DFT results

Crystal, Space group, Case, Theory, Result, experiment
tetragonal Mg2CdZnS4, "P-4m2, tetragonal", -, DFT-PBEsol, VRH shear modulus G 20.44 GPa; modulus of elasticity (Hill average) 55.34 GPa; elastic constant C11 98.29 GPa; elastic constant C12 35.43 GPa; elastic constant C13 55.11 GPa, -
RbNaPtF6, P312, -, r2SCAN shifted to the HSE06 gap, n(E ⊥ c) at 589 nm 1.49; refractive index at 589 nm for light polarized along c 1.48, -
alpha-copper gallium oxide, -, -, DFT-HSE06, volume 11.0 Å³/atom, volume 11.32 Å³/atom (diffraction)
rhombohedral LaSb5O12, "R-3m, rhombohedral", electron self-trapping, DFT-r2SCAN, self-trapping energy 0.45 eV; depth of the level below the bottom of the conduction band 1.56 eV; lattice distortion energy 1.11 eV; hopping energy barrier E_hop 0.18 eV, -
monoclinic Tl4NpS4, "C2/m, monoclinic", -, r2SCAN+rVV10, me* 5.40 m_e, -
In4Se5S, C2/m, "(401) surface, ending in half a plane of Se2S over In", r2SCAN+rVV10, "S surface-atom displacement along the outward normal, referenced to the slab center -0.11 Å; Se surface-atom displacement along the outward normal, referenced to the slab center 0.01 Å", -
tetragonal Y3Si6N11, "P4bm, tetragonal", "(100) face, top layer N, then Si, from the bulk band edges", DFT-HSE06, E_vac − E_CBM 1.36 eV, -
monoclinic PbTeO3 (lead tellurite), "P2_1/c, monoclinic", -, MACE-MPA-0 (machine-learned potential), K0 19 GPa, -
PtCu7, Fm-3m, -, DFT-r2SCAN, Vzz(Pt) 0.00 ×10²¹ V/m², -
CoRh2Se2, Ibam, -, DFT-r2SCAN, "plasma energy ħω_p 2.36 eV; vF,rms 2.76 ×10⁵ m/s; product of electrical resistivity ρ and carrier mean free path λ 26.7 ×10⁻¹⁶ Ω m²; min. plasma freq. 1.66 eV; ħω_p (max) 2.70 eV; ρ0λ along the best axis 21.0 ×10⁻¹⁶ Ω m²", -
CaPd2AsP, I4/mmm, -, DFT-r2SCAN, ε1 at 633 nm -5.4; dielectric loss factor ε″ at 633 nm wavelength 11, -
tetragonal Zr2MnRu, "P4/mmm, tetragonal", -, DFT-r2SCAN, density of states at the Fermi level 0.76 per eV per atom, -